Computed values

C1 V1 (P63/mmc, No. 194) by LDA => theoretical bandgap 0.00 eV; vs experiment: C1 V1 (NaCl type, Fm-3m): band gap = 0 eV (a metal, no gap)
In1 N2 Zr1 (P4/mmm, No. 123), same cell size and shape as YZrN2 by PBEsol => elastic stiffness coefficient c13 118.6 GPa, elastic stiffness coefficient c33 299.9 GPa, elastic stiffness coefficient c44 43.08 GPa, VRH Poisson's ratio 0.318, polycrystalline P-wave velocity 5.934 km/s, transverse acoustic velocity v_T in polycrystalline form 3.063 km/s
LuIrSi3 (I4mm) by r2SCAN => wavenumber of the lowest-lying optical phonon at the Brillouin zone centre (negative if imaginary) 79.77 1/cm
non-crystalline Sb32Te50Se18 by r2SCAN+rVV10 (remark: a learned potential made the glass) => harmonic heat capacity at 100 K 0.178 J g⁻¹ K⁻¹, harmonic heat capacity at 150 K 0.195 J g⁻¹ K⁻¹, harmonic heat capacity at 200 K 0.203 J g⁻¹ K⁻¹, harmonic heat capacity at 250 K 0.206 J g⁻¹ K⁻¹, harmonic heat capacity at 300 K 0.208 J g⁻¹ K⁻¹, harmonic heat capacity at 400 K 0.210 J g⁻¹ K⁻¹
K2Mn3Cl8 (C2/m) by r2SCAN+U+rVV10 => square root of the a-axis mean-square displacement of K at 298 K 0.147 Å, rms vibrational amplitude of K in the b direction at 298 K 0.179 Å, rms displacement of K along c at 298 K 0.169 Å, square root of the a-axis mean-square displacement of Mn at 298 K 0.153 Å, rms vibrational amplitude of Mn in the b direction at 298 K 0.138 Å, rms displacement of Mn along c at 298 K 0.133 Å
Ca1 Se4 Sn1 Sr2 (P2/m, No. 10) by r2SCAN+rVV10 => bulk modulus B 50 GPa
Au2 In1 U1 (Fm-3m, No. 225) by r2SCAN => average volume per atom 21.9 Å3/atom; vs experiment: volume = 21.15 Å³/atom (diffraction)
In1 Nb1 O4 (C2/m, No. 12), holes by HSE06 + spin-orbit coupling => maximum power factor divided by relaxation time at 300 K 13 ×10¹⁰ W/(m K² s), maximum power factor divided by relaxation time at 600 K 26 ×10¹⁰ W/(m K² s), maximum power factor divided by relaxation time at 900 K 36 ×10¹⁰ W/(m K² s)
PaNpO6 (I4/mmm) by r2SCAN shifted to the HSE06 gap => static refractive index n(0) 2.06, electronic dielectric constant 4.23, refractive index at a wavelength of 589 nm 2.14, zero-frequency electronic birefringence Δn(0) 0.049, 589 nm birefringence 0.055, E_onset (direct absorption, α = 1/μm) 3.87 eV
MoAgZn2 (P4/mmm) by r2SCAN => imaginary part of the interband dielectric function at 0.5 eV 15, imaginary part of the interband dielectric function at 0.75 eV 23, imaginary part of the interband dielectric function at 1 eV 24, imaginary part of the interband dielectric function at 1.25 eV 32, imaginary part of the interband dielectric function at 1.5 eV 30, imaginary part of the interband dielectric function at 2 eV 21
Mg1 Mn1 P1 (P4/nmm, No. 129) by r2SCAN => ε′(633 nm) 7.7, imaginary part of the relative permittivity at 633 nm 15
Te3 Zr1 (P21/m, No. 11), V_Te[0] defect, 2e site (0.07, 0.25, 0.83), under Te-rich conditions by r2SCAN+rVV10 => ΔE_f without atomic relaxation 1.24 eV, change in net magnetic moment 0.0 Bohr magnetons
Co1 Ir1 Nb1 (P63/mmc, No. 194), at p = 4 GPa by HSE06 => wavenumber of the lowest-lying optical phonon at the Brillouin zone centre (negative if imaginary) 127.3 1/cm
Hf2 O6 Ti1 (P42/mnm, No. 136), for T = 600 K by r2SCAN => κ_ph 3.5 W/mK, κ_L (isotopically pure) 3.6 W/mK, polycrystalline lattice thermal conductivity (100 nm grain size) 3.1 W/mK, phonon thermal diffusivity 1.1 mm²/s, C_V 3.25 MJ/(m³ K), C_v-weighted anharmonic phonon linewidth as % of frequency 7.5
Mo4 Nb2 Ta1 W2 (C2/m, No. 12) by r2SCAN => second-order elastic constant C44 100 GPa, second-order elastic constant C55 139 GPa, second-order elastic constant C66 74.8 GPa, second-order elastic constant C15 0.1 GPa, second-order elastic constant C25 0.7 GPa, second-order elastic constant C35 0.2 GPa
cubic RbBH4 (F-43m, No. 216) by revTPSS => bulk modulus B 12 GPa; vs experiment: RbBH4 (Fm-3m): bulk modulus = 14.5 GPa
As1 Bi1 Ca2 O6 (Cmc21, No. 36), Pb_Bi defect by HSE06 => (+1/0) thermodynamic transition level above the valence band edge 1.00 eV, donor ionization energy (+1/0) 3.53 eV, acceptor ionization energy (0/-1) 1.33 eV, (0/-1) thermodynamic transition level below the conduction band edge 3.20 eV
W2Mo3AlN6 (P3m1), neutral W vacancy (site 2 of 2), 48-atom cell by HSE06 => DOS near E_F (about ±0.4 eV) 0.399 states/eV per atom
Ag3 Ni4 Ru1 (P1, No. 1) by PBEsol => average volume per atom 13.1 Å3/atom
Pd3 Sr2 Zn6 (P-62m, No. 189) by r2SCAN => intraband plasma frequency 5.20 eV, root-mean-square Fermi velocity 7.30 ×10⁵ m/s, ρλ 14.1 ×10⁻¹⁶ Ω m², ω_p,min 5.12 eV, max. plasma freq. 5.35 eV, ρλ product along the best axis 12.5 ×10⁻¹⁶ Ω m²
Bi1 S3 Sb3 Te3 (Imm2, No. 44), at p = 4 GPa by TM => DOS near E_F (about ±0.2 eV) 0.491 states/eV per atom
Cr2 Na3 Te6 Zr1 (C2/m, No. 12) by r2SCAN+rVV10 => ΔE_f -0.85 eV/atom
InxAl1−xN (x = 0.633) (P63mc, No. 186), random alloy by r2SCAN => average indium–nitrogen nearest-neighbour (NN) separation 2.15 Å, average aluminum–nitrogen nearest-neighbour (NN) separation 1.93 Å
MgHg3S4 (P-43m) by GW (G₀W₀@r2SCAN) => theoretical minimum direct band gap 1.48 eV, Z(VBM) 0.74, QP weight at the CBM 0.78, theoretical E_g^SOC 1.44 eV, theoretical smallest direct gap including spin–orbit coupling (SOC) 1.44 eV